Ba8Sr2PdAu3O16 [P-4m2] by DFT-r2SCAN (remark: the magnetic order is undecided) → largest local moment 0.38 μB, saturation magnetic polarisation Js 0.02 T, ferromagnetic stabilization energy relative to the lowest competing magnetic order -2 meV per magnetic atom
YPS4 [I41/acd], O substituting for S, site 32g at 0.07 0.0 0.84, in the growth that favours it most by r2SCAN with HSE06 band edges (remark: further charges may be stable) → formation energy E_f of the defect with charge 0 for a Fermi level at the top of the valence band 0.61 eV
rocksalt AlN by DFT-r2SCAN → mean atomic volume 8.2 Å3/atom; vs observed: AlN (P63mc): volume = 10.43 Å³/atom (diffraction)
Li2CaRhF8 [Cmmm] by DFT-r2SCAN → effective mass of holes in the b direction 12 m₀, mh* along a 30 m₀
Ag2MgGeS4 [Pmn21] by DFT-r2SCAN (remark: signs depend on the cell's orientation) → linear electro-optic coefficient r33 -2.79 pm/V, linear electro-optic coefficient r23 1.64 pm/V, linear electro-optic coefficient r42 1.14 pm/V, linear electro-optic coefficient r51 0.81 pm/V, linear electro-optic coefficient r13 0.00 pm/V
Rb2CdCl2Br2 [I4/mmm] by DFT-r2SCAN → electron effective mass m* 0.46 m₀
AgBi3O2(PO4)2 (0 0 1) surface [P1], terminated by O over BiO, from the bulk band edges by DFT-HSE06 → surface ionization potential 7.09 eV
Mg2Ag5Au5 [C2/m] by DFT-r2SCAN → nearest-neighbour bond length d(Ag–Au) 2.83 Å, nearest-neighbour bond length d(Mg–Au) 2.83 Å, shortest Ag–Ag bond length 2.87 Å
Ti2CrIr2AgAl2 [P-4m2] by DFT-r2SCAN → nearest-neighbour bond length d(Ti–Cr) 2.63 Å, nearest-neighbour bond length d(Ti–Ir) 2.63 Å, nearest-neighbour bond length d(Cr–Al) 2.65 Å, nearest-neighbour bond length d(Ir–Al) 2.65 Å, nearest-neighbour bond length d(Ag–Al) 2.67 Å
Sr2MgBiSb [Cmc21] by r2SCAN+rVV10 and r2SCAN → maximum TSM electromechanical coupling k² 8.5 %, maximum effective transverse piezoelectric coefficient e31,f 0.68 C m⁻², max. energy harvesting FoM 3.3 GPa
SrVHTeO6 [P21/c] by DFT-r2SCAN → cV(298 K) 0.488 J/g·K
RuRh2Ga3 [P-3m1], neutral Ru vacancy, 36-atom cell, from the pure elements by DFT-HSE06 (remark: doubtful: it includes the strain energy of another functional's geometry) → defect formation energy 1.07 eV